As measured, TiAl (P4/mmm) has a formation enthalpy of -74.5 kJ/mol. Within RPA@r2SCAN, monoclinic titanium aluminide in P2_1/m is found to have an E_form of -0.37 eV/atom. monoclinic Ca1 Mn1 O6 Sr1 Ti1 in P2_1 was studied in r2SCAN+U, where its E_form equals -3.00 eV/atom. orthorhombic Ag1 Pa1 Pb2 S5 in Cmc2_1 was studied in r2SCAN+rVV10, where its E_form equals -1.01 eV/atom. tetragonal thorium oxytelluride in P4/nmm was studied in r2SCAN, corrected for spin-orbit coupling (remark: it relaxed far from the starting structure), where its E_form equals -2.90 eV/atom. double perovskite Na2LiAlH6 was studied in r2SCAN meta-GGA, where its E_form equals -0.30 eV/atom. Within r2SCAN+U, monoclinic Fe1 In2 Na3 O6 in C2/m is found to have an E_form of -1.88 eV/atom. AuIn2SnBi in P3m1 was studied in rVV10, where its E_form equals -0.04 eV/atom. Within PBE+D3, orthorhombic In1 K1 O6 Te2 in Pnma is found to have an E_form of -1.39 eV/atom. monoclinic Cs1 Sb2 in C2/m was studied in r2SCAN+rVV10, where its E_form equals -0.45 eV/atom. Within MACE-MPA-0 (machine-learned potential), monoclinic Cs4 O4 Rh1 in C2/m is found to have an E_form of -1.19 eV/atom. Within PBEsol+D3(BJ), monoclinic Ag1 Au1 La6 O12 in C2/m (remark: doubtful: it includes the strain energy of another functional's geometry) is found to have an E_form of -2.72 eV/atom. As measured, Ga2 Y1 (P6/mmm) has a formation enthalpy of -204.3 kJ/mol (powder, high-temperature direct synthesis calorimetry). Within r2SCAN+rVV10, hexagonal Ga2 Y1 in P6/mmm is found to have an E_form of -0.79 eV/atom. cubic O8 Pb6 Si1 in F-43m was studied in DFT-LDA (remark: doubtful: it includes the strain energy of another functional's geometry), where its E_form equals -1.67 eV/atom. Within r2SCAN+rVV10, Cs2HgH2Br6 in C2/m is found to have an E_form of -0.98 eV/atom. Within r2SCAN+rVV10, monoclinic Ba1 Br6 Rb2 Sr1 in P2_1/c is found to have an E_form of -2.25 eV/atom. Within SevenNet-0+D3(BJ) (machine-learned potential), trigonal Ba1 Bi1 Ga1 in P3m1 (remark: doubtful: it relaxed to a cell whose proportions differ from the given one's by over 8%) is found to have an E_form of -0.63 eV/atom. Within r2SCAN+rVV10, orthorhombic Ga2 S1 Se2 in Imm2 is found to have an E_form of -0.73 eV/atom. Within r2SCAN+U, trigonal Ag2 Br9 Cs3 Pu1 in P-3m1 is found to have an E_form of -1.52 eV/atom. hexagonal Au3 Mn3 Pd2 in P-62m was studied in r2SCAN meta-GGA, where its E_form equals -0.35 eV/atom. Within DFT-LDA, Sr2InGa3S8 in P222 (remark: doubtful: it includes the strain energy of another functional's geometry) is found to have an E_form of -1.21 eV/atom. Cd2OS in Pnma was studied in DFT-LDA (remark: doubtful: it includes the strain energy of another functional's geometry), where its E_form equals -0.87 eV/atom. Within r2SCAN+rVV10, a chemically disordered alloy of BP0.125N0.875 in P6_3/mmc (remark: The cell didn't keep the structure that is given, since its atoms moved up to 1.7 Å from their sites, so its values are those of a distorted form) is found to have an E_form of -1.12 eV/atom. Within r2SCAN+rVV10, orthorhombic Cl3 Cs1 Rb2 in Immm is found to have an E_form of -2.28 eV/atom. Within r2SCAN meta-GGA, tetragonal Fe1 Ru3 Sc4 in I4/mmm is found to have an E_form of -0.43 eV/atom.